Simulation summary

| Formula | Space group | System | experimental value | Functional | Remark | Result |
|---|---|---|---|---|---|---|
| K2CaH4 | I4/mmm | - | - | DFT (r2SCAN) | - | calculated band gap 3.86 eV |
| GaAl3N4 | Pmn2_1 | - | - | DFT (r2SCAN) | - | highest polar longitudinal frequency 888 cm-1 |
| K2BaBiH | P4/mmm | - | - | r2SCAN+rVV10 | - | electron mass (in the ab plane) 0.45 m_e; electron mass (along c) 0.40 m_e |
| HfZr5N6 | P-6m2 | Mo substituting for Zr (MoZr) (site 1 of 3), on 1 of 20 sublattice sites | - | DFT (r2SCAN) | - | density of states within about 0.4 eV of the Fermi level 0.264 states/eV per atom |
| Cu2ZnGeSe3Te | Cm | - | - | hybrid DFT (HSE06) | doubtful | calculated band gap 0.70 eV |
| LaInS3 | Pnma | - | - | hybrid DFT (HSE06) | - | calculated band gap 1.80 eV |
| BeCd3S2Se2 | R3m | - | - | DFT (r2SCAN) | - | hole mass (harmonic mean over directions) 0.365 m_e |
| R-diniobium pentoxide | - | +1% uniaxial strain parallel to [010] | unstrained Nb2O5 (C2/m): volume = 14.64 Å³/atom (diffraction) | MACE-MPA-0+D3(BJ) (machine-learned potential) | - | volume 14.5 Å³/atom |
| Hf3Ni4Sb4 | I-42m | - | - | DFT (r2SCAN) | - | largest shear thickness coupling k2 0.0 %; largest clamped film e31f 0.06 C/m²; largest harvesting figure 0.02 GPa |
| amorphous Ta–Te–O (15.7 at.% Ta, 15.1 at.% Te and 69.3 at.% O) | - | - | - | r2SCAN+rVV10 | a learned potential made the glass | density 6.53 g/cm³ |
| AmCu2 | P6/mmm | - | - | DFT (r2SCAN) | - | resistivity times mean free path along worst axis 25.3 ×10⁻¹⁶ Ω m² |
| ZrFePd6 | P4/mmm | - | - | DFT (r2SCAN) | - | reflectance (450 nm) 64 %; reflectance (550 nm) 62 %; reflectance (633 nm) 57 %; reflectance (650 nm) 56 % |
| tetragonal Ga2AsP(100) [zincblende (110)] on tetragonal CuInSe2(110) | - | - | - | r2SCAN+rVV10 with dielectric-dependent hybrid r2SCAN band edges | not checked against measurements | valence offset (film less substrate) -0.03 eV; conduction offset (film less substrate) 1.04 eV |
| Ca2YNi9 | R-3m | - | - | DFT (r2SCAN) | - | electrons per atom (filled shells, Y 4d) 2.3; band centre from the Fermi level (filled shells, Y 4d) -2.86 eV; electrons per atom (filled shells, Ni 3d) 8.9; band centre from the Fermi level (filled shells, Ni 3d) -1.87 eV |
| Sr4Hf3ZrO12 | P-1 | P substituting for O (PO) (site 6 of 6), on 1 of 24 sublattice sites | - | hybrid DFT (HSE06) | - | calculated widest gap near the Fermi level 2.160 eV; calculated gap between filled and empty levels 1.577 eV; net spin moment of the cell 1 μB; largest spin moment on one atom 0.486 μB |
| Sr2HfSnO6 | P2_1/c | holes | - | r2SCAN + spin-orbit coupling | - | highest power factor over relaxation time (300 K) 24 ×10¹⁰ W/(m K² s) |